Simulation summary

[DFT (r2SCAN)] Ni2PdBi4 (C2/m): bulk modulus = 69 GPa
[MACE-MPA-0 (machine-learned potential)] Ti2AlRh (P4/mmm) (remark: doubtful: it relaxed to a cell whose proportions differ from the given one's by over 8%): bulk modulus = 148 GPa
[DFT (r2SCAN)] Er2O2Se (P-3m1): bulk modulus = 127 GPa
[r²SCAN+rVV10] NbSeBr₃ (P2/c): bulk modulus = 17 GPa
[hybrid DFT (HSE06)] Ti₃HfAl₂C₂ (P3m1): bulk modulus = 149 GPa
[optB86b-vdW] MgZrIrIn (F4̄3m): bulk modulus = 137 GPa
[DFT (r2SCAN)] Hf2NiGa3 (Cm): bulk modulus = 141 GPa
[DFT (r2SCAN)] Mg3Ag4In2Ga2 (P-3m1): bulk modulus = 64 GPa
[DFT (r2SCAN)] Ir₂NbGa (P4/mmm): bulk modulus = 266 GPa
[PET-OMAD-S (machine-learned potential)] Hg₅MgSe₅Te (Pmm2): bulk modulus = 47 GPa
[DFT (r2SCAN)] BiGaHf₂O₈ (P2): bulk modulus = 180 GPa
[DFT (PBEsol)] PbCr₂O₅ (P2₁/m) (remark: not the ground state): bulk modulus = 68 GPa
[hybrid DFT (HSE06)] ZrB₁₂ (zirconium dodecaboride) (Fm3̄m): bulk modulus = 246 GPa [experiment: bulk modulus 234 GPa (from elastic constants measured at low temperature)]
[r²SCAN+rVV10] SrHfS4 (P21): bulk modulus = 65 GPa
[DFT (r2SCAN)] Sc₂IrAu (P4/mmm): bulk modulus = 140 GPa
[r²SCAN+rVV10] Ca₂GeTe₃ (Immm): bulk modulus = 45 GPa
[DFT (r2SCAN)] Eu₃Ga₂ (C2/c): bulk modulus = 34 GPa
[DFT (r2SCAN)] Pt9InSn2 (P4/mmm): bulk modulus = 222 GPa
[DFT (r2SCAN)] Ni₄AlGe₃ (Cm): bulk modulus = 155 GPa
[r²SCAN+U] K₂MnV₂O₇ (P4̄2₁m): bulk modulus = 39 GPa
[DFT (r2SCAN)] monoclinic GaAlO3 (C2/m): bulk modulus = 193 GPa
[DFT (PBEsol)] Cu₂P (Fm3̄m): bulk modulus = 139 GPa
[PET-OMat-S (machine-learned potential)] LiTaRuSi (F4̄3m): bulk modulus = 185 GPa
[DFT (r2SCAN)] YAgGa2 (Pnma): bulk modulus = 90 GPa